Computed values

compound & space group & system & experiment & theory & remark & result \\
\hline
Er3Si5 on GaAs(110) & - & - & - & r2SCAN with HSE06 band edges & this method failed a lab check: a barrier's change between two contacts on one III–V crystal; this method failed a lab check: a barrier's change between two nitrides or other such compounds on Si or Ge; 4f levels left out & Schottky barrier height for electrons 0.227 eV; Schottky barrier height for holes 0.998 eV \\
V4CrGa4 & I4/mmm & - & - & DFT-r2SCAN & - & Fermi-level density of states 0.57 per eV per atom \\
Sc6ZrIn & P4/mmm & - & - & DFT-r2SCAN & - & electric field gradient (EFG) Vzz at zirconium nuclei 2.94 ×10²¹ V/m²; EFG asymmetry parameter η at the Zr site 0.00; abs(CQ) for Zr 12.5 MHz; position of the highest-frequency peak in the zirconium NQR spectrum 3.75 MHz; electric field gradient (EFG) Vzz at indium nuclei 7.67 ×10²¹ V/m²; EFG asymmetry parameter η at the In site 0.00 \\
MnCu5Sb & P4/mmm & - & - & MACE-MPA-0 (machine-learned potential) & - & cell volume per atom 15 Å^3/atom \\
Ca4MgAg5 & P4/mmm & - & - & DFT-r2SCAN & - & per-atom electron population of the occupied Ag(4d) states 9.9; barycentre of the filled part of the Ag 4d band referenced to the Fermi energy -5.09 eV \\
BaSO3 & Pm & - & - & DFT-r2SCAN & - & electron effective mass m* along a direction tilted 6° from the reciprocal axis a* 1.4 m_0; electron effective mass along the b axis 3.5 m_0; electron mass 6° off the c-axis 8.4 m_0 \\
La3Ag4Al2 & C2/m & - & - & DFT-r2SCAN & - & electric field gradient (EFG) Vzz at aluminum nuclei 2.11 ×10²¹ V/m²; EFG asymmetry parameter η at the Al site 0.53; abs(CQ) for Al 7.50 MHz; position of the highest-frequency peak in the aluminum NQR spectrum 2.14 MHz \\
cubic CdS (110) deposited on orthorhombic Rh2S3 (100) & - & - & - & r2SCAN+rVV10 with HSE06 band edges & - & valence-band edge of the film above that of the substrate -0.804 eV; conduction-band edge of the film above that of the substrate 0.161 eV \\
Zn2GaTaN4 & Pmn2_1 & - & - & r2SCAN shifted to the HSE06 gap & - & refractive index na at 589 nm 2.44; nb(589 nm) 2.43; refractive index along the c axis at 589 nm 2.49 \\
orthorhombic perovskite MgTiO3 & - & - & MgTiO3 (R-3): formation enthalpy -3.2597 eV/atom (298.15 K, solution calorimetry) & DFT-r2SCAN & - & ΔHf -3.2 eV atom⁻¹ \\
β-TeO3 & - & +1.6% axial strain along [0001] at fixed cross-section & unstrained TeO3 (VF3-type rhombohedral (phase I, beta-TeO3), R-3c): band gap 3.25 eV (powder) & TASK & - & calculated band gap Eg 2.2 eV \\
Hf2(CN2)N2 & P-3m1 & - & - & DFT-r2SCAN & - & position of the strongest infrared absorption band 2112 cm-1; intensity of the strongest infrared line 6315 km/mol; total IR intensity 13170 km/mol; frequency of the highest polar LO mode 2237 cm-1 \\
Tl2MnF5·H2O & Cmcm & - & - & r2SCAN+U+rVV10 and HSE06 & - & position of the strongest infrared absorption band 3505 cm-1; intensity of the strongest infrared line 1274 km/mol; total IR intensity 5066 km/mol; frequency of the highest polar LO mode 3527 cm-1 \\
LiMnBr3 & P2_1/m & - & - & r2SCAN+U+rVV10 shifted to the HSE06 gap & - & n∞ 1.88; high-frequency dielectric constant 3.53; optical constant n at 589 nm 1.92; optical anisotropy Δn in the long-wavelength limit 0.021; optical anisotropy Δn (589 nm) 0.023; constringence 31 \\
Ba5SnTe6 & C2/m & F incorporated on the Te sublattice (F_Te), 8j, frac. coords. 0.24 0.34 0.74 & - & r2SCAN+rVV10 with HSE06 band edges & - & zero-phonon line for hole capture in charge state 0 1.95 eV; reorganization energy for hole capture by the q = 0 defect 0.86 eV; average phonon energy for hole capture in charge state 0 10 meV; Huang–Rhys factor (lower bound) for hole capture in the 0 charge state 86.1; classical barrier for nonradiative hole capture in charge state 0 0.35 eV; Eem (radiative h⁺ capture, initial charge 0) 1.09 eV \\
Sr2RhPd3Ga4 & P-4m2 & - & - & DFT-r2SCAN & - & real part of the dielectric function at 633 nm -12; imaginary part of the relative permittivity at 633 nm 15 \\
AgAsN2 & I-42d & - & - & DFT-PBEsol & - & ΔHf 0.5 eV atom⁻¹ \\
Ba2CaRuO6 & I4/m & - & - & HSE12s & not the ground state & highest spin moment of any atom 1.469 μ_B \\
BaSrCeBiO6 & P-1 & - & - & DFT-r2SCAN & - & cell volume per atom 16 Å^3/atom \\
non-crystalline ZnO-MgO-WO3-Ga2O3 (29 mol% MgO, 8.3 mol% WO3 and 3.6 mol% Ga2O3, balance ZnO) & - & - & - & r2SCAN with HSE06's shift & a learned potential made the glass & index of refraction (n) for 633 nm light 1.959 \\
La2CoRuGe2 & P-4m2 & - & - & DFT-r2SCAN & - & mean sphere-integrated spin moment per Co atom 0.28 μ_B \\
AgZn2GaSe4 & I-42m & - & - & DFT-r2SCAN & - & electric field gradient (EFG) Vzz at gallium nuclei -1.57 ×10²¹ V/m²; EFG asymmetry parameter η at the Ga site 0.00; abs(CQ) for Ga 6.48 MHz; position of the highest-frequency peak in the gallium NQR spectrum 3.24 MHz; electric field gradient (EFG) Vzz at selenium nuclei -13.3 ×10²¹ V/m²; EFG asymmetry parameter η at the Se site 0.97 \\
Ag5SbO5 & C2/m & - & - & DFT-r2SCAN & - & per-atom electron population of the occupied Ag(4d) states 9.8; band center ε_4d − E_VBM of occupied Ag states -2.61 eV; per-atom electron population of the occupied Sb(5s) states 0.7; band center ε_5s − E_VBM of occupied Sb states -8.58 eV; per-atom electron population of the occupied Sb(5p) states 1.1; band center ε_5p − E_VBM of occupied Sb states -5.26 eV \\
In3AlP2As2 & Amm2 & +0.5% uniaxial strain along [001] & - & DFT-r2SCAN & without LO-TO splitting & highest phonon wavenumber at q = 0 (without LO–TO splitting) 361 cm-1 \\
Ra2SrHf2O7 & I4/mmm & lattice fixed to that of Ba2SrHf2O7 & - & rev-vdW-DF2 & - & calculated band gap Eg 3.7 eV \\
TaIr2Zn & I4/mmm & - & - & DFT-r2SCAN & - & maximum ρλ over the transport axes 42.7 ×10⁻¹⁶ Ω m² \\
Ti4FeRu3Al8 & P-43m & - & - & SCAN & doubtful: it includes the strain energy of another functional's geometry & ΔHf -0.6 eV atom⁻¹ \\
LaRuSn2 & Cmcm & - & - & DFT-r2SCAN & - & abs(CQ) for Ru 53.0 MHz; position of the highest-frequency peak in the ruthenium NQR spectrum 14.3 MHz; electric field gradient (EFG) Vzz at tin nuclei 15.9 ×10²¹ V/m²; EFG asymmetry parameter η at the Sn site 0.25 \\
Si0.71875Ge0.28125/Si0.875Ge0.125 on Si0.75Ge0.25(001) & - & - & - & HSE06 + SOC & - & conduction-band edge of the second layer above that of the first layer -0.130 eV; valence-band edge of the first layer above that of the second layer 0.111 eV; calculated band gap Eg of the first layer 1.016 eV; calculated band gap Eg of the second layer 0.997 eV \\
Ba2Ir2Al3 & C2/m & - & - & DFT-r2SCAN & - & unscreened Drude plasma energy 3.01 eV; minimum unscreened plasma energy over polarizations 2.44 eV; lowest plasmon energy 11.92 eV; plasmonic FOM (−Re ε/Im ε) at 633 nm 0.17; solar energy absorption of an opaque layer 46 %; luminous transmittance of a 10 nm thick film 38 % \\
TaCo3Ga2 & P-3m1 & wavelength: 555, thickness: 200 & - & DFT-PBEsol & - & b* (yellowness/blueness) 2; chroma 3; solar absorptance of a flat surface 46 %; visible light transmittance of a film 200 nm thick 0.00 %; width of the energy window where the principal components of Re ε differ in sign 0.00 eV; 555 nm reflectivity contrast between light polarizations 1 points \\
C15H13ClN2O & P2_1 & - & - & r2SCAN+rVV10 shifted to the HSE06 gap & - & nb(589 nm) 1.73; refractive index at 589 nm normal to the bc plane 1.84; refractive index along the c axis at 589 nm 1.96 \\